Measurements on SnAs (Fm-3m) find an electron–phonon coupling constant of 0.62 (by McMillan's formula, from transport and heat capacity measurements). According to linear response in r²SCAN, rock-salt SnAs (space group Fm-3m) has an electron-phonon coupling constant λ (r2SCAN) of 0.55.